Calculated properties

compound  symmetry  case  lab value  method  remark  result
GaIn3SbAs3  #38  +3.6% (100) biaxial strain  -  r2SCAN+D3(BJ)  -  energy relative to the unstrained cell 24.81 meV/atom; mean in-plane stress, positive in tension 3.813 GPa
CZTS  #82  Mg substitutional on Cu, 2c site (0, 0.5, 0.25), most favorable growth conditions for this defect  -  r2SCAN with HSE06 band edges  further charges may be stable  formation energy with Fermi level at valence band top (charge +1) -0.12 eV; formation energy with Fermi level at valence band top (charge 0) 1.17 eV
Ni0.367B0.633As  #216  random solid solution  -  DFT (r2SCAN)  -  mixing energy 76.1 meV/atom; interaction parameter 0.656 eV per shared site; net spin moment 0.02 μB/atom; density 5.81 g/cm³; volume above Vegard's law -2.5 %
La3SbO3  #12  at T = 300 K  -  DFT (r2SCAN)  -  lattice thermal conductivity 2.6 W/(m K); isotopically pure lattice thermal conductivity 2.6 W/(m K); lattice thermal conductivity in 100 nm grains 1.9 W/(m K); lattice thermal diffusivity 1.5 mm²/s; isochoric heat capacity 1.68 MJ/(m³ K); heat capacity weighted anharmonic linewidth percent of frequency 3.2
Cd2NaF5  #63  -  -  r2SCAN shifted to the HSE06 gap  -  onset of direct absorption at 1 per μm 6.24 eV; calculated onset above band gap 0.80 eV; onset of direct absorption at 10 per μm 6.80 eV; direct absorption at 589 nm 0.00 per μm; efficiency of an ideal solar cell 0.5 μm thick by direct absorption 0.0 %
Ga2ZnIr2TiLi2  #115  -  -  DFT (r2SCAN)  -  reflectance (450 nm) 51 %; reflectance (550 nm) 52 %; reflectance (633 nm) 45 %; reflectance (650 nm) 43 %
beryllium oxide  #136  C substitutional on O  -  r2SCAN with HSE06 band edges  -  zero phonon line (electron capture at charge 0) 4.77 eV; relaxation energy (electron capture at charge 0) 1.31 eV; mean phonon energy (electron capture at charge 0) 112 meV; lower bound on the Huang Rhys factor (electron capture at charge 0) 11.7; classical barrier to nonradiative capture (electron capture at charge 0) 2.29 eV; emission peak if radiative (electron capture at charge 0) 3.46 eV
delafossite CuLaO2  #166  +1.6% (10-10) biaxial strain  unstrained CuLaO2 (R-3m): volume 18.10 Å³/atom (diffraction)  DFT (r2SCAN)  -  volume 18.4 Å³/atom